Computed values

| Formula | Space group | Theory | Result | measured |
|---|---|---|---|---|
| Cd2Hf7O16 | R-3 | DFT-HSE06 | theoretical least direct gap 4.39 eV; theoretical band gap with spin-orbit coupling 4.35 eV | - |
| Sb₂O₅ | C2/c | DFT-HSE06 | theoretical least direct gap 2.36 eV; theoretical band gap with spin-orbit coupling 2.34 eV; theoretical least direct gap with spin-orbit coupling 2.37 eV | Sb2O5 (phase not stated): band gap 3.0 eV (anodic passive film on the metal) |
| TeO3 | R-3c | DFT-HSE06 | theoretical least direct gap 3.05 eV; theoretical band gap with spin-orbit coupling 3.03 eV | band gap 3.25 eV (VF3-type rhombohedral (phase I, beta-TeO3), powder) |
| CaNp2Cl8 | C2/m | DFT-HSE06 | theoretical least direct gap 3.54 eV | - |